Simulation summary

ScAlO3 perovskite
functional: first-order quasi-harmonic phonons in HSE06 (with r²SCAN's k-mesh correction)
mean linear thermal expansion at 300 K by HSE06: 7.3 10⁻⁶/K
mean linear thermal expansion from 300 to 1000 K by HSE06: 9.1 10⁻⁶/K
mean Grüneisen parameter at 300 K by HSE06: 1.53
thermal pressure coefficient at 300 K by HSE06: 4.75 MPa/K
Reuss bulk modulus at 300 K by HSE06: 215.6 GPa
heat capacity at constant pressure at 300 K by HSE06: 88.5 J/(mol K)
measured: linear thermal expansion coefficient = 9 10⁻⁶/K (283 to 1373 K, high-temperature X-ray powder diffraction), bulk modulus = 232 GPa (orthorhombic perovskite, 298 K)

thortveitite (Sc2Si2O7) (C2/m)
functional: first-order quasi-harmonic phonons in HSE06 (with r²SCAN's k-mesh correction)
mean linear thermal expansion at 300 K by HSE06: 2.8 10⁻⁶/K
mean linear thermal expansion from 300 to 1000 K by HSE06: 4.2 10⁻⁶/K
mean Grüneisen parameter at 300 K by HSE06: 0.60
thermal pressure coefficient at 300 K by HSE06: 1.41 MPa/K
Reuss bulk modulus at 300 K by HSE06: 168.7 GPa
heat capacity at constant pressure at 300 K by HSE06: 183 J/(mol K)
measured: linear thermal expansion coefficient = 5.37 10⁻⁶/K (ceramic, 298 to 1723 K)